{"formula": "Sr5Sb4", "sg": "Cmce", "case": "no spin", "xc": "r2SCAN", "volume [Å³/atom]": 35.9}
{"formula": "trigonal rubidium magnesium plutonium bromide Rb₃Mg₂PuBr₉", "sg": "P3̄m1, trigonal", "xc": "r²SCAN+rVV10", "volume [Å³/atom]": 32.9}
{"formula": "tetragonal Pd-Cu-Zn-Al compound PdCuZnAl", "sg": "P4mm, tetragonal", "xc": "r2SCAN", "volume [Å³/atom]": 13.4}
{"formula": "Pt2Be2Tl", "sg": "I4/mmm", "xc": "r2SCAN", "volume [Å³/atom]": 16.2}
{"formula": "rhombohedral titanium hafnium carbide Ti₂Hf₅C₇", "sg": "R3m, rhombohedral", "xc": "HSE06", "volume [Å³/atom]": 15.0}
{"formula": "tetragonal zircon BiVO₄", "sg": "I4₁/amd, tetragonal", "xc": "vdW-DF-cx", "volume [Å³/atom]": 14.7, "measured": "volume 14.63 Å³/atom (diffraction)"}
{"formula": "LiIO2F2", "sg": "Cmcm", "xc": "r2SCAN", "volume [Å³/atom]": 13.2}
{"formula": "monoclinic sodium neptunium vanadium selenide Na₃NpV₂Se₆", "sg": "C2/m, monoclinic", "xc": "r2SCAN", "volume [Å³/atom]": 22.8}